Computed values

YFe2Ge2 in I4/mmm, no. 139
functional: r2SCAN
ρ_calc: 6.881 g cm⁻³
⟨d_NN⟩: 2.569 Å
unit-cell parameter a: 3.919 Å
cell length c: 10.87 Å
average of the 4 shortest interatomic distances from the Fe site: 2.451 Å
observed: a = 3.968, c = 10.463 Å (ThCr2Si2-type tetragonal, X-ray powder diffraction refinement)

non-crystalline 74.2TiO2·22.6La2O3·3.1Ta2O5
functional: r²SCAN+rVV10
remark: a learned potential made the glass
volumetric mass density: 5.175 g cm⁻³
Young modulus: 103 GPa
mean cation coordination number: 6.35
average bond length: 2.210 Å
E_form: -3.52 eV per atom

Ba4SrTiNb2O12 in R-3m, no. 166
functional: r2SCAN
ρ_calc: 5.91 g cm⁻³
ΔE vs. competing phases: 15 meV/atom
energy of cohesion: 6.30 eV per atom

Y5Zn2 in C2/c, no. 15
functional: r2SCAN
ρ_calc: 4.88 g cm⁻³
ΔE vs. competing phases: 57 meV/atom
energy of cohesion: 3.54 eV per atom
DOS at the Fermi level: 0.65 per eV per atom

Ag3HSe2O8 in P-1, no. 2
functional: r2SCAN
ρ_calc: 5.39 g cm⁻³
ΔE vs. competing phases: 24 meV/atom
energy of cohesion: 3.34 eV per atom

BaSrHfNbO6 in F-43m, no. 216
functional: r2SCAN
ρ_calc: 7.09 g cm⁻³

Cr2N in Pnnm
functional: r2SCAN
ρ_calc: 6.23 g cm⁻³
ΔE vs. competing phases: 144 meV/atom
energy of cohesion: 4.35 eV per atom
DOS at the Fermi level: 0.16 per eV per atom
observed: Cr2N (P-31m): density 6.51 g/cm³ (X-ray density); Cr2N (hexagonal, P-31m): cohesive energy 4.78 eV per atom (atomization enthalpy at 298 K, thermochemical cycle)

MgCoF5 in C2/c, no. 15
functional: r²SCAN+U
ρ_calc: 3.54 g cm⁻³